First-principles data

tetragonal AuCsBrCl2 (I4/mmm, #139) by r²SCAN+rVV10 → first-neighbor distance r(Au–Cl) 2.34 Å, first-neighbor distance r(Au–Br) 2.44 Å, first-neighbor distance r(Cs–Br) 3.72 Å
monoclinic Ga3In9Bi4S24 (Pm, #6) by r²SCAN+rVV10 → Ga 4s electron count per atom (filled states) 1.0, Ga 4s-band center vs. VBM (occupied states) -7.05 eV, Ga 4p electron count per atom (filled states) 1.6, S 3p electron count per atom (filled states) 4.6, S 3p-band center vs. VBM (occupied states) -2.05 eV
orthorhombic Al3ZrHf2 (Cmmm, #65) by OFR2 → atomic volume 18 Å³/atom
tetragonal SnGe3 (P-4m2, #115), single molybdenum impurity atom by DFT-PBEsol → enthalpy of solution of Mo 2.70 eV, heat of solution of molybdenum at its solubility limit 3.42 eV, ΔV per Mo atom -11.1 Å³
FeNi8 (I4/mmm), (100) surface, ending in 3 Ni over FeNi2 by DFT (r2SCAN) → surface energy per unit area 2.6 J/m²
orthorhombic HgTlCl3 (Pnma, #62) by HSE06+D3 → calculated minimum direct energy gap 3.76 eV, calculated E_gap with SO coupling 3.72 eV, crystal density 6.12 g/cm3, energy relative to competing phases -15 meV per atom [experimental value: band gap 2.74 eV (single crystal, 292 K, optical absorption edge)]
Heusler Pd2YSb by DFT (r2SCAN) → ε″ (interband, 0.5 eV) 20, ε″ (interband, 0.75 eV) 16, ε″ (interband, 1 eV) 17, ε″ (interband, 1.25 eV) 22, ε″ (interband, 1.5 eV) 26, ε″ (interband, 2 eV) 24
monoclinic Np2TlRb3Te6 (C2/m, #12) by r²SCAN+rVV10 → net spin moment 0.5 μ_B/atom